Calculated properties

crystal	symmetry	system	method	remark	result	experiment
Cs$_{2}$YPu$_{3}$O$_{12}$	C2/m, monoclinic	-	r2SCAN shifted to the HSE06 gap	-	zero-frequency electronic refractive index 2.14; optical permittivity ε$_{opt}$ 4.59; optical constant n at 589 nm 2.40; Δn (long-wavelength limit) 0.196; Δn(589 nm) 0.552; threshold energy for direct absorption of 1 per micrometer 2.30 eV	-
Bi$_{2}$ScAlO$_{6}$	P2$_{1}$/c, monoclinic	-	DFT-r2SCAN	-	strongest infrared line wavenumber 41 1/cm; integrated intensity of the strongest infrared absorption band 1615 km/mol; ΣI_IR 12306 km/mol; largest ω$_{LO}$ among the polar modes 637 1/cm	-
GdSb(100)/Ta$_{3}$AlC$_{2}$(0001)	-	-	r2SCAN+rVV10	-	interfacial work of separation 2.64 J m⁻²; shortest nearest-neighbour distance across the interface 2.79 Å; ΔΦ (GdSb relative to Ta$_{3}$AlC$_{2}$) -0.990 eV	-
Ca(H$_{2}$PO$_{4}$)$_{2}$·H$_{2}$O	P$\bar{1}$, triclinic	-	DFT-HSE06	-	optical permittivity ε$_{opt}$ 2.29; optical index n 1.51; refractive index anisotropy (Δn) 0.044; reflectivity below the band gap 0.042; α$_{e}$ 13.2 Å³ per formula unit	refractive index = 1.5292
Cmcm ZrGe2(001) on C2/c CaGa4O7(110)	-	-	r2SCAN+rVV10 with HSE06 band edges	this method failed a lab check: a barrier's change between two metals on one substrate	Schottky barrier Φ$_{n}$ 0.764 eV; Schottky barrier Φ$_{p}$ 3.72 eV	-
FeGeSe	P2$_{1}$/c, monoclinic	-	r2SCAN+SOC	The undoped crystal's own electrons and holes change the coefficient by 10 μV/K or more up to 10²⁰ per cm³ at 600 K and up to 10²⁰ at 900 K, and the second set's often at heavier doping and lower temperature too. Those values, of which some even have their sign reversed, hang on the gap, and on giving electrons and holes the same relaxation time. r2SCAN usually makes a gap too narrow	σ/τ (no doping, third principal direction, T = 300 K) 0.00025 ×10¹⁸ per Ω m s; σ/τ (no doping, third principal direction, T = 600 K) 0.092 ×10¹⁸ per Ω m s; σ/τ (no doping, third principal direction, T = 900 K) 0.76 ×10¹⁸ per Ω m s	-
LaAu$_{5}$	P6/mmm, hexagonal	Ta at the La position ($\mathrm{Ta_{La}}$), 1-in-6 replacement	DFT-HSE06	doubtful: it includes the strain energy of another functional's geometry	ΔE$_{sub}$ 5.06 eV	-
TaW2Mo	Fm-3m	(110) surface, 6.7 Å film	SOGGA	-	work function 4.76 eV	-
TaMoRu₄Pt₂	I4/mmm	-	DFT-PBEsol	-	stiffness matrix element C33 474.0 GPa; stiffness matrix element C44 246.1 GPa; Poisson's ratio (Voigt–Reuss–Hill average) 0.248; longitudinal acoustic velocity (polycrystalline average) 6.082 km/s; v$_{t}$ (polycrystal) 3.519 km/s; Debye temperature from elastic wave velocities 478.9 K	-
Zr$_{2}$Ni$_{2}$P$_{3}$	C2/m, monoclinic	-	DFT-r2SCAN	-	K$_{0}$ 161 GPa	-
InWO2	R-3m	-	DFT-r2SCAN	-	volumetric mass density 10.49 g/cm3; energy above the lowest-energy combination of other phases 308 meV per atom; E$_{coh}$ per atom 5.28 eV per atom; total density of states (TDOS) at E$_{F}$ 0.36 per eV per atom	-
In$_{2}$Ga$_{3}$As$_{2}$Bi$_{3}$	Imm2, orthorhombic	-0.75% (001) biaxial strain	SOGGA	-	calculated energy gap 0.00 eV	-
SrGdFe$_{4}$C$_{4}$	P4/mmm, tetragonal	-	DFT-r2SCAN	-	L* (CIELAB colour) 75; CIELAB a* -4; CIELAB yellow-blue coordinate b* 4; CIELAB chroma 6	-
BaCu$_{2}$(AsO$_{4}$)$_{2}$	P2$_{1}$/c, monoclinic	-	DFT-r2SCAN	-	elastic stiffness C44 30.6 GPa; elastic stiffness C55 32.3 GPa; elastic stiffness C66 44.5 GPa; elastic stiffness C15 -7.7 GPa; elastic stiffness C25 16.7 GPa; elastic stiffness C35 -17.2 GPa	-
CuZr2	C2/m	at 5 GPa	DFT-PBEsol	-	softest optical mode frequency at q = 0 (negative if unstable) 94.64 1/cm	-
stannite-type Cu$_{2}$ZnSiTe$_{4}$	-	-	r2SCAN+rVV10	-	heat capacity per unit mass at room temperature 0.261 J/(g K)	-
K₃LuAs₂	Ibam	-	r2SCAN+rVV10	-	energy offset between the first and second valence bands 0.36 eV	-
MgPbMo$_{2}$O$_{8}$	I$\bar{4}$, tetragonal	-	revTPSS	-	harmonic average of the effective mass of holes over crystal directions 1.852 mₑ	-
In$_{4}$GeS$_{3}$	I4/mmm, tetragonal	evaluated at temperature T = 300 K	DFT-r2SCAN	-	cubic-to-harmonic force ratio in percent at classical thermal displacements 24; 100 × τ$_{4ph}$⁻¹/τ$_{total}$⁻¹ for heat-carrying modes 19; tunnelling contribution as a percentage of thermal conductivity 13	-
tetragonal GeO$_{2}$(101)/Ca$_{2}$SnO$_{4}$(111) stack	-	-	r2SCAN+rVV10 with HSE06 band edges	-	VBM of GeO$_{2}$ relative to Ca$_{2}$SnO$_{4}$ -0.15 eV; CBM of GeO$_{2}$ relative to Ca$_{2}$SnO$_{4}$ -0.87 eV	-
TiTaC$_{2}$	P4/mmm, tetragonal	-	PBEsol+SOC	-	phonon cutoff energy 98 meV	-
LaY2Ag6	P6/mmm	-	DFT-r2SCAN	-	Ag–Ag nearest-neighbor distance 2.69 Å; shortest Y–Ag bond length 3.24 Å; shortest La–Ag bond length 3.28 Å	-
C6H18ClN3O7S	P31c	-	r2SCAN+rVV10	-	number of 2p electrons per carbon atom in filled states 2.6; C 2p-band center vs. VBM (occupied states) -5.10 eV; number of 1s electrons per hydrogen atom in filled states 0.5; H 1s-band center vs. VBM (occupied states) -6.03 eV; number of 2p electrons per oxygen atom in filled states 4.8; O 2p-band center vs. VBM (occupied states) -2.86 eV	-
Sr$_{2}$BiInS$_{5}$	Cmc2$_{1}$, orthorhombic	-	DFT-HSE06	-	calculated energy gap 2.31 eV	-
LaV$_{2}$Si$_{2}$C	P4/mmm, tetragonal	-	DFT-r2SCAN	-	K$_{0}$ 143 GPa	-
Ra$_{5}$Hg$_{3}$Sb	Cmcm, orthorhombic	-	r2SCAN+D4	-	K$_{0}$ 20 GPa	-
CsHgBr$_{3}$	R$\bar{3}$c, rhombohedral	-	r2SCAN+rVV10	-	volume per atom 34.2 Å^3/atom	CsHgBr3 (P32): volume = 37.04 Å³/atom (296 K, diffraction)
junction between In$_{0.5625}$Al$_{0.1875}$Ga$_{0.25}$As$_{0.8125}$P$_{0.1875}$ and InP, (110) orientation, at the in-plane lattice constant of InP	-	-	HSE06+SOC	-	CBM of InP relative to In$_{0.5625}$Al$_{0.1875}$Ga$_{0.25}$As$_{0.8125}$P$_{0.1875}$ 0.089 eV; VBM of In$_{0.5625}$Al$_{0.1875}$Ga$_{0.25}$As$_{0.8125}$P$_{0.1875}$ relative to InP 0.285 eV; calculated band gap E$_{g}$ of In$_{0.5625}$Al$_{0.1875}$Ga$_{0.25}$As$_{0.8125}$P$_{0.1875}$ 1.010 eV; calculated band gap E$_{g}$ of InP 1.384 eV	-
BeGaNS	R3m, rhombohedral	-	DD-r2SCANH with spin-orbit coupling	-	excess of the smallest direct bandgap over the fundamental bandgap at the DD-r2SCANH level 0.00 eV	-
MgNi3Si2	P6/mmm	-	DFT-r2SCAN	-	ΔH$_{f}$ -0.47 eV per atom	-
C12H10CuN4O4	P21/c	-	r2SCAN+rVV10 shifted to the HSE06 gap	-	real part of the refractive index at 589 nm with the electric field 28° off the a axis 1.68; index of refraction along b at a wavelength of 589 nm 1.91; n at 589 nm along the indicatrix axis 22° from the crystallographic c axis 2.00	-
RhCu	Pm$\bar{3}$m, cubic	-	optB88-vdW	-	electronic DOS in a window of about ±0.2 eV centered on the Fermi energy 1.382 states/eV per atom; ⟨v$_{F}$⟩ 3.095 10⁵ m/s; spin polarization P close to the Fermi level -29.19 %; largest local magnetic moment (spin contribution) 0.747 Bohr magnetons	-